chalcopyrite copper aluminum telluride, holes / r²SCAN + spin-orbit coupling / peak τ-scaled power factor σS²/τ at 300 K 6.0 ×10¹⁰ W/(m K² s) / peak τ-scaled power factor σS²/τ at 600 K 21 ×10¹⁰ W/(m K² s) / peak τ-scaled power factor σS²/τ at 900 K 42 ×10¹⁰ W/(m K² s)
LuSc3O6 [R-3m, No. 166] / r²SCAN / density ρ 5.62 g/cc / energy relative to competing phases 218 meV atom⁻¹ / crystal binding energy relative to isolated atoms 6.99 eV per atom
FeCo4Ni8 [C2/m, No. 12] / r²SCAN / E_f -0.03 eV per atom
CuTlTe2 [I-42d] / LDA (remark: doubtful: it includes the strain energy of another functional's geometry) / E_f -0.06 eV per atom; vs measured: CuTlTe2 (phase not stated): formation enthalpy -0.188 eV/atom (298 K, EMF)
Sc4SeS2 [R-3m, No. 166], (0001)-oriented surface, Sc termination above S / r²SCAN / outward shift δz of outer Sc atoms with respect to mid-slab -0.07 Å
K2SnSe3 [P-1, No. 2], (001)-oriented surface, Se termination above K / r²SCAN+rVV10 / isotropic surface stress f (tensile positive) 0.2 N/m
ZnSb2O6 [P42/mnm] / vdW-DF-cx / calculated min. direct gap 0.79 eV; vs measured: band gap 3.35 eV (powder, UV-vis diffuse reflectance)
Cs2PbF2Br4 [C2/m] / r²SCAN / volume per atom 34.3 Å3/atom